DFT results

r2SCAN run on Y₂CoAl₃ [P6₃/mmc, hexagonal] finished: magnetic moment = 0.0 μB/atom
r²SCAN+rVV10 run on ordered CdTe₀.₈S₀.₂ [R3m, rhombohedral] finished: magnetic moment = 0.0 μB/atom
r2SCAN run on Th3P4-type Pa₃As₄ finished: magnetic moment = 0.4 μB/atom
r2SCAN run on SrLa₂NiTe₅ [P1, triclinic] (remark: the magnetic order is undecided) finished: magnetic moment = 0.1 μB/atom
r2SCAN run on Li₃YN₂ [P3̄m1, trigonal] finished: magnetic moment = 0.0 μB/atom
vdW-DF2 run on KEuSiS4 [P21] finished: magnetic moment = 0.9 μB/atom
r2SCAN run on V₂InO₆ [C2/m, monoclinic], (001) biaxial strain, ε = +2.25% finished: magnetic moment = 0.1 μB/atom
r2SCAN run on ilmenite sodium antimonate [R3̄, rhombohedral] finished: magnetic moment = 0.0 μB/atom
OFR2 run on NiRuF₆ [P312, trigonal], uniaxial [11̄00] strain of -3% finished: magnetic moment = 0.5 μB/atom
PBEsol run on EuPtGe3 [I4mm], +0.75% shear strain between [100] and [001] finished: magnetic moment = 1.4 μB/atom [experiment: unstrained EuPtGe3 (BaNiSn3-type tetragonal, I4mm): saturation moment per atom 1.3 μB (single crystal, in a saturating field, 1.85 K, magnetisation)]
MS1 run on CsFeF6 [R-3] finished: magnetic moment = 0.4 μB/atom
r2SCAN run on ScWCu₂C [P1̄, triclinic] finished: magnetic moment = 0.0 μB/atom
r²SCAN+U run on 6H hexagonal perovskite Ba₃Cr₂MoO₉ finished: magnetic moment = 0.0 μB/atom
r2SCAN run on ScZr₆Ti₂ [C2/c, monoclinic] finished: magnetic moment = 0.0 μB/atom
r²SCAN+rVV10 run on BaAuN [C2/m, monoclinic] finished: magnetic moment = 0.0 μB/atom
r2SCAN run on MnGa₂ [P4/mmm, tetragonal] finished: magnetic moment = 0.0 μB/atom